Li₆GeBr₈ (Fm3̄m, #225) / r²SCAN / maximum phonon wavenumber 348 cm⁻¹ / first moment of the normalized phonon density of states 131 cm⁻¹ / Θ_D from the first moment of the phonon DOS 252 K / width of the largest phonon bandgap 0 cm⁻¹ / zero-point energy 24.5 meV atom⁻¹ / c_v at 298 K 0.477 J/g·K
Co₂TiGe (Fm3̄m, #225), +2% (110) biaxial strain / r²SCAN (remark: without LO-TO splitting) / highest Γ-point phonon frequency 263 cm⁻¹
AgCa₂ (P6̄2m, #189) / r²SCAN / ε″ (interband, 3 eV) 2.3 / ε″ (interband, 5 eV) 2.8
ZrSnS2Se2 (Cm), sheet, 2 layers / rev-vdW-DF2 / DOS near E_F (about ±0.2 eV) 0.183 states/eV per atom
BeCd₂O₃ (Cmc2₁, #36), In substituting for Cd, growth conditions most conducive to defect formation / r²SCAN with HSE06 band edges (remark: further charges may be stable) / formation energy (E_F = E_g/2) -1.12 eV
AlBaH₅ (Pna2₁, #33) / r²SCAN / mean phonon frequency ⟨ω⟩ for Ba atoms 80 cm⁻¹ / mean phonon frequency ⟨ω⟩ for Al atoms 294 cm⁻¹ / mean phonon frequency ⟨ω⟩ for H atoms 1004 cm⁻¹
Al₂CuAsSe₂ (I4̄m2, #119) / r²SCAN + spin-orbit coupling (remark: The undoped crystal's own electrons and holes change the coefficient by 10 μV/K or more up to 10¹⁸ per cm³ at 900 K, and the second set's often at heavier doping and lower temperature too. Those values hang on the gap, and on giving electrons and holes the same relaxation time. r2SCAN usually makes a gap too narrow. HSE06 gives these bands a gap of 1.77 eV) / undoped thermopower at 600 K with ∇T along a -612 uV/K / undoped thermopower at 900 K with ∇T along a -420 uV/K / Seebeck coefficient S_c of the undoped material at 600 K -530 uV/K / Seebeck coefficient S_c of the undoped material at 900 K -349 uV/K
hexagonal close-packed Tm / DFT-LDA / elastic stiffness coefficient c33 104 GPa / elastic stiffness coefficient c44 31.8 GPa / elastic stiffness coefficient c66 32.1 GPa; vs measured: C33 = 81.5 GPa (ultrasonic velocities at room temperature), C44 = 28.2 GPa (ultrasonic velocities at room temperature)
Mg₄Bi₂O₉ (P3̄c1, #165), for T = 300 K / r²SCAN / cutoff frequency for 50% of the phonon heat transport in 100 nm grains 72 cm⁻¹ / cutoff frequency for 90% of the phonon heat transport in 100 nm grains 222 cm⁻¹
RuLaBaO₄ (I4mm, #107) / r²SCAN / DOS near E_F (about ±0.2 eV) 0.276 states/eV per atom / spin polarisation in the vicinity of the Fermi level -91.37 % / maximum site-projected spin moment 0.659 Bohr magnetons
AgGa(SO4)2 (C2/m) / HSE / calculated direct band gap 5.25 eV / crystal density 3.89 g/cm³ / energy above the convex hull of competing phases -4 meV atom⁻¹
ReO3-type WO₃, at a pressure of 20 GPa / GGA-PBEsol (remark: doubtful) / harmonic average of the effective mass of holes over crystal directions 1.614 m_0
Ir₂MnTa (P4/mmm, #123) / r²SCAN / magnetization M 0.00 μB per atom
CoFe₇ (Im3̄m, #229), neutral vacant Fe site, 6b site (0, 0.5, 0.5), under Fe-rich conditions / r²SCAN / energy of formation with atoms fixed at their unrelaxed positions 2.43 eV / ΔM_net -1.4 Bohr magnetons
strontium fluorapatite (Sr₅P₃O₁₂F) / r²SCAN / single-axis rms displacement u_rms (Sr, 0 K) 0.041 angstrom / single-axis rms displacement u_rms (P, 0 K) 0.041 angstrom / single-axis rms displacement u_rms (O, 0 K) 0.062 angstrom / single-axis rms displacement u_rms (F, 0 K) 0.075 angstrom
Sr2ScO3Br (P4/nmm) / r²SCAN+rVV10 shifted to the HSE06 gap / refractive index extrapolated to infinite wavelength 1.90 / high-frequency relative permittivity 3.60 / n(589 nm) 1.93 / double refraction at long wavelengths 0.022 / birefringence at a wavelength of 589 nm 0.024 / V-number 40
CdAl2SiN4 (Cmc21) / r²SCAN+rVV10 / atomic volume 11.1 Å^3/atom
Pt₄Co (I4/mmm, #139), ferromagnetic / r²SCAN (remark: doubtful: it includes the strain energy of another functional's geometry) / formation enthalpy -0.08 eV/atom
AlTi₃C₂ MAX phase / r²SCAN+rVV10 / cohesive energy 6.55 eV/atom
Mn₂CuLiO₆ (Cm, #8) / r²SCAN+U shifted to the HSE06 gap / calculated optical absorption onset relative to E_g 0.07 eV / limiting efficiency of a 0.5-micrometre-thick solar cell based on the direct absorption spectrum 19.3 %
SnSiSe₃ (P3̄1m, #162) / r²SCAN+rVV10 / electronic density of states N(E_F) with SO coupling 0.38 per eV per atom
YSc2O4 (Cmcm) / r²SCAN / bulk modulus 184 GPa
junction between Al₀.₇₅Ga₀.₂₅P₀.₄₃₇₅Sb₀.₅₆₂₅ and AlAs₀.₃₁₂₅Sb₀.₆₈₇₅ grown on InP(001) / HSE06 + spin-orbit coupling / valence band offset E_v(Al₀.₇₅Ga₀.₂₅P₀.₄₃₇₅Sb₀.₅₆₂₅) − E_v(AlAs₀.₃₁₂₅Sb₀.₆₈₇₅) -0.166 eV / calculated E_g(Al₀.₇₅Ga₀.₂₅P₀.₄₃₇₅Sb₀.₅₆₂₅) 1.344 eV / calculated E_g(AlAs₀.₃₁₂₅Sb₀.₆₈₇₅) 1.324 eV
PdInSn (F-43m) / r²SCAN / lowest Γ-point phonon frequency excluding acoustic modes (imaginary reported as negative) 125.5 cm⁻¹
Rb₂As₂P (Fmmm, #69) / HSE / calculated direct band gap 1.03 eV / calculated energy gap including spin-orbit interaction 1.03 eV
TaZr₂Y₃N₆ (C2/m, #12) / r²SCAN / elastic constant C11 430 GPa / elastic constant C12 113 GPa / elastic constant C13 132 GPa / elastic constant C22 432 GPa / elastic constant C23 133 GPa / elastic constant C33 428 GPa
dititanium nitride in contact with O-terminated diamond(100) / r²SCAN / energy per unit interface area -4.32 J/m2
ZnTa₅ (Cmmm, #65) / r²SCAN / zinc electric field gradient (V_zz) -0.65 ×10²¹ V/m² / EFG asymmetry parameter η at the Zn site 0.79 / Zn NQCC (absolute value) 1.91 MHz / highest NQR transition frequency for Zn 0.524 MHz
ZrSr₃Si₂O₉ (P2₁/c, #14) / r²SCAN / bulk modulus 104 GPa
TiFePd2 (P4/mmm) / r²SCAN / shortest Fe–Pd bond length 2.72 angstrom / shortest Ti–Pd bond length 2.72 angstrom
ScRbTe₂ (R3̄m, #166) / HSE / m_e* 0.57 m_0
RuCr₄W (F4̄3m, #216) / r²SCAN / formation enthalpy 0.28 eV/atom